Computed values

[r²SCAN] dolomite-type BaTi(BO3)2: percent change of axes for 1 percent of volume (a) = 0.06, percent change of axes for 1 percent of volume (c) = 0.89
[r²SCAN] Pt4AgAu4 (No. 139): colour CIELAB (L*) = 83, colour CIELAB (a*) = 1, colour CIELAB (b*) = 5, colour CIELAB (C*) = 5
[r²SCAN] ScZrSi (P4/nmm): mean interband ε2 from 800 to 2500 nm = 28
[HSE] Cd4GeS6 (No. 9): energy of formation = -0.66 eV/atom
[r2SCAN+rVV10 with HSE06 band edges] InAsSe3 (No. 36), missing Se atom, site 4a at 0 0.08 0.34 (remark: further charges may be stable): zero phonon line (electron capture at charge +1) = 0.75 eV, relaxation energy (electron capture at charge +1) = 0.49 eV, mean phonon energy (electron capture at charge +1) = 9 meV, lower bound on the Huang Rhys factor (electron capture at charge +1) = 52.5, classical barrier to nonradiative capture (electron capture at charge +1) = 0.03 eV
[GGA-PBEsol] HfZr2B6 (P6/mmm): phonon-limited resistivity at 300 K = 4.9 μΩ cm
[r²SCAN] Y3Rh2Ir (No. 123): volume = 19.9 Å³/atom
[r²SCAN] monoclinic Ba2TiO4: volume = 17.8 Å³/atom; vs observed: volume 17.65 Å³/atom (diffraction)
[r²SCAN] TiMnRh2 (No. 123): electrons per atom (filled shells, Ti 3d) = 2.7, band centre from the Fermi level (filled shells, Ti 3d) = -2.99 eV, electrons per atom (filled shells, Mn 3d) = 5.5, band centre from the Fermi level (filled shells, Mn 3d) = -3.09 eV, electrons per atom (filled shells, Rh 4d) = 8.4, band centre from the Fermi level (filled shells, Rh 4d) = -3.25 eV
[B1WC] Cs2MnF6 (No. 164), +1% biaxial strain in the (0001) plane: net moment = 0.33 μB/atom
[r²SCAN] Ba2Mg6Al3 (No. 189): elastic constant (C11) = 52.6 GPa, elastic constant (C12) = 20.7 GPa, elastic constant (C13) = 23.8 GPa, elastic constant (C33) = 49.5 GPa, elastic constant (C44) = 19.1 GPa
[r2SCAN+rVV10] Na3YTi2Te6 (No. 12): net moment = 0.17 μB/atom